In experiments on Li3P (P63/mmc), the volume is 14.63 Å³/atom (167 K, diffraction). We ran RPBE on hexagonal lithium phosphide [P6$_3$/mmc] and found that its volume is 15.3 A^3/atom. We ran optB88-vdW on Rb4IBr3 [Pm-3m] and found that its volume is 43.3 A^3/atom. We ran rev-vdW-DF2 on TiSBr [F-43m] and found that its volume is 21.6 A^3/atom. We ran r²SCAN+rVV10 on Cs$_3$Lu$_2$Zn$_2$Cl$_{13}$ (cesium lutetium zinc chloride) [C2] and found that its volume is 28.5 A^3/atom. In experiments on BaMnSb2 (I4/mmm), the volume is 31.22 Å³/atom (diffraction). We ran r²SCAN+rVV10 on BaMnSb$_2$ (barium manganese antimonide) [Imm2] and found that its volume is 30.6 A^3/atom. We ran r2SCAN on BaCuTiS3 [Cmcm] and found that its volume is 20.5 A^3/atom. When BeSi$_2$As$_2$ [I4$_1$/amd] is calculated with r2SCAN, the volume is 19.2 A^3/atom. We ran HSE06 on Lu$_{10}$O$_{11}$(SeO$_3$)$_4$ [P1] and found that its volume is 14.4 A^3/atom. We ran r²SCAN+rVV10 on MgZnGeTe$_3$ [P3m1] and found that its volume is 29.9 A^3/atom. When NaTaN$_2$ (sodium tantalum nitride) [R-3m] is calculated with SevenNet-l3i5 (machine-learned potential), the volume is 12.2 A^3/atom. When VFe (Pm-3m) is measured, the volume is 12.32 Å³/atom (diffraction). We ran PBE on CsCl-type VFe and found that its volume is 11.9 A^3/atom. When Al$_3$N$_2$P [P3m1] is calculated with PET-OMAD-S (machine-learned potential), the volume is 13.2 A^3/atom. When Y$_2$ScAlO$_6$ (yttrium scandium aluminum oxide) [P4/mmm] is calculated with PBEsol, the volume is 11.3 A^3/atom. When the Cu-Ir compound CuIr [P4/mmm] is calculated with TPSS, the volume is 13.1 A^3/atom. Measurements on ScAs (Fm-3m) find a volume of 20.39 Å³/atom (diffraction). When rock-salt scandium arsenide is calculated with PET-OMat-S (machine-learned potential), the volume is 20.7 A^3/atom. When BaSrIrH$_5$ (barium strontium iridium hydride) [Imm2] is calculated with r2SCAN, the volume is 15.2 A^3/atom. Experimentally, BaTiO3 (R3m) has a volume of 12.85 Å³/atom (diffraction). When BTO [P4mm] is calculated with PBEsol, the volume is 12.7 A^3/atom. In experiments on unstrained CeO2 (Fm-3m), the volume is 13.18 Å³/atom (298 K, diffraction). When ceria (cerium dioxide) [Fm-3m] (-0.75% biaxial strain in the (001) plane) is calculated with PBEsol, the volume is 13.0 A^3/atom. When Th$_4$Si$_3$ (thorium silicide) [I-43d] is calculated with r2SCAN, the volume is 26.3 A^3/atom. We ran r²SCAN+rVV10 on Na$_2$MgSnTe$_4$ (sodium magnesium tin telluride) [Pmn2$_1$] and found that its volume is 37.5 A^3/atom. When HgAu2SiSe4 [I222] is calculated with r²SCAN+rVV10, the volume is 25.0 A^3/atom. When MnGaF$_5$ (manganese gallium fluoride) [C2/c] is calculated with r²SCAN+U, the volume is 12.8 A^3/atom. When the Ti-Co-Cu compound TiCoCu$_2$ [P4mm] is calculated with MACE-MPA-0 (machine-learned potential), the volume is 12.7 A^3/atom. We ran r²SCAN+rVV10 on MgSiTe3 [C2/m] and found that its volume is 34.8 A^3/atom.